r2SCAN run on CaMn₂P₂ (I4/mmm, #139) finished: computed Eg^dir = 0.68 eV
r²SCAN+rVV10 run on Rb₃SmTm₂Te₆ (C2/m, #12) (remark: 4f levels left out) finished: computed Eg^dir = 2.21 eV, computed band gap with SOC = 1.28 eV, computed smallest direct gap including spin–orbit coupling (SOC) = 2.08 eV
HSE06 run on BeAl₂O₄ (Fd3̄m, #227) finished: computed Eg^dir = 8.70 eV; vs lab value: BeAl2O4 (Pnma): band gap = 9.0 eV (single crystal, 300 K, estimate from VUV reflection and luminescence excitation spectra)
HSE06 run on KScVO₄F (Pna2₁, #33) finished: computed Eg^dir = 5.09 eV